Computed values

Calculations on Sc2Ag3 (I4/mmm) with r2SCAN yield a ΔE_f of -0.28 eV per atom.
Calculations on MnAgZn2 (P4/mmm) with r2SCAN yield a ΔE_f of -0.06 eV per atom.
With r²SCAN0, we obtain for tetragonal CuSr₂O₂Cl₂ (I4/mmm) a ΔE_f of -2.45 eV per atom.
With r²SCAN+U, we obtain for monoclinic CrP₂O₇ (P2₁/c) a ΔE_f of -2.30 eV per atom.
With r2SCAN, we obtain for LaMg3Rh4 (P4/mmm) a ΔE_f of -0.50 eV per atom.
Calculations on Ta2Pb (I4/mmm) with SOGGA yield a ΔE_f of 0.28 eV per atom.
Calculations on orthorhombic BiPtBa (Imma) with r²SCAN+rVV10 yield a ΔE_f of -0.84 eV per atom.
With r²SCAN+rVV10, we obtain for monoclinic PtBe₂Br₈ (C2/m) a ΔE_f of -0.74 eV per atom.
With PBEsol, we obtain for orthorhombic NaScSe₂O₆ (Pnma) a ΔE_f of -1.78 eV per atom.
Calculations on wurtzite MgTe with AM05 yield a ΔE_f of -0.81 eV per atom. As measured, it has a formation enthalpy of -208 kJ/mol (wurtzite (B4), 298 K).
Calculations on hexagonal BaGeAs (P6̄m2) with r²SCAN+rVV10 yield a ΔE_f of -0.76 eV per atom.
With optB88-vdW, we obtain for orthorhombic HgCl₂ (Pnma) a ΔE_f of -0.77 eV per atom. Experiment gives it a formation enthalpy of -230.1 kJ/mol (298.15 K).
Calculations on Rb2ZrSb2 (Ibam) with PET-OMat-S (machine-learned potential) yield a ΔE_f of -0.49 eV per atom.
With r²SCAN+rVV10, we obtain for La2Pu3 (I4/mmm) a ΔE_f of 0.02 eV per atom.
Calculations on inverse spinel TiFe₂O₄ (Imma) with PET-OMATPES (a learned potential that was trained on r²SCAN), at its own relaxed structure and not DFT's (remark: in space group Pnma) yield a ΔE_f of -2.13 eV per atom. In experiments on TiFe2O4 (ulvöspinel, Fd-3m), the formation enthalpy is -1493.8 kJ/mol (298.15 K).
With r²SCAN+U, we obtain for Pd2TiO6 (Pnnm) a ΔE_f of -1.44 eV per atom.
With SevenNet-l3i5 (machine-learned potential), we obtain for HfTaB4 (Pmmm) a ΔE_f of -0.86 eV per atom.
Calculations on tetragonal PdRb₂Cl₂F₄ (I4/mmm) with r2SCAN yield a ΔE_f of -2.01 eV per atom.
With MACE-MPA-0+D3(BJ) (machine-learned potential), we obtain for monoclinic NbScSrBaO₆ (Cm) a ΔE_f of -3.31 eV per atom.
Calculations on orthorhombic VCuRb₂S₄ (Fddd) with PBEsol yield a ΔE_f of -1.04 eV per atom.
With r2SCAN, we obtain for hexagonal Zr₄GeC₂Bi (P6̄m2) a ΔE_f of -0.82 eV per atom.
Calculations on trigonal InZn₃LaCa (P3m1) with PBEsol yield a ΔE_f of -0.35 eV per atom.
Calculations on orthorhombic InCr₂As₃ (Cmc2₁) with r²SCAN+rVV10 yield a ΔE_f of -0.23 eV per atom.
With HSE06, corrected for spin-orbit coupling, we obtain for tetragonal Pt₂Si (I4/mmm) a ΔE_f of -0.80 eV per atom. As measured, Pt2Si (I4/mmm) has a formation enthalpy of -190 kJ/mol (298.15 K, calorimetry).
Calculations on Sn2ClF3 (P21/m) with r²SCAN+rVV10 yield a ΔE_f of -2.13 eV per atom.
Calculations on tetragonal AlAgSe₂ (P4₂/m) with r2SCAN yield a ΔE_f of -0.67 eV per atom.
With r²SCAN+rVV10, we obtain for orthorhombic Mn₂ZnSiS₅ (Cmm2) a ΔE_f of -0.94 eV per atom.
Calculations on monoclinic As₂Te₅ (C2/m) with HSE06+D3(BJ) (remark: doubtful: it includes the strain energy of another functional's geometry) yield a ΔE_f of 0.09 eV per atom.
Calculations on BaAgAsS4 (I-4) with r²SCAN+rVV10 yield a ΔE_f of -0.75 eV per atom.
Calculations on Li2Ga2Se3S (C2) with WC yield a ΔE_f of -0.92 eV per atom.
With r²SCAN+rVV10, we obtain for orthorhombic RbAsBr₄ (Cmcm) a ΔE_f of -0.97 eV per atom.
With r²SCAN+U, we obtain for tetragonal CrSrO₃ (P4/mmm) a ΔE_f of -2.62 eV per atom.